Calculated properties

When Nb3Re (P4/mmm) is calculated with phonons alone in r²SCAN, at 300 K, the mean free path of conduction electrons at 300 K with the r2SCAN meta-GGA is 13.0 nm. We ran r²SCAN on CdGeO3 ilmenite (R-3) and found that its volumetric mass density is 6.83 g/cm³, its energy above the convex hull of competing phases is 12 meV/atom and its crystal binding energy relative to isolated atoms is 4.33 eV per atom. In experiments on CdGeO3 (diopside type, C2/c), the density is 5.7 g/cm³ (direct density measurement). When trigonal Mg₂BaSb₂ (P3̄m1, trigonal) is calculated with PBEsol, the volumetric mass density is 4.507 g/cm³, the mean nearest-neighbour (NN) spacing is 3.008 Å, the unit cell dimension a is 4.761 Å, the c-axis length is 8.059 Å and the average nearest-neighbor distance at the 6-coordinate Ba site is 3.479 Å. Measurements on it find a density of 4.47 g/cm³ (Al2CaSi2 type, X-ray density) and a = 4.768, c = 8.129 Å (polycrystal, powder X-ray diffraction). When tetragonal HfHgF₆ (P4₂/m, tetragonal) is calculated with HSE06, the total magnetic moment per atom is 0.0 μ_B/atom. When tetragonal PtS (P4₂/mmc, tetragonal) is calculated with SCAN, the cell volume per atom is 18 A^3/atom. Experiment gives it a volume of 18.36 Å³/atom (diffraction). When Ba2CrRuO6 (R-3m) is calculated with r²SCAN, the max. atomic moment is 2.13 Bohr magnetons. When monoclinic Fe₂CuLiO₄ (Pm, monoclinic) is calculated with r²SCAN linear response, Monte Carlo, the antiferromagnetic ordering temperature T_N from linear-response exchange parameters is 680 K. When trigonal ordered Al₀.₅Ga₀.₅N (P3m1, trigonal) (uniaxial strain ∥ [11̄00]: -0.5%) is calculated with PBE, the static dielectric constant is 10.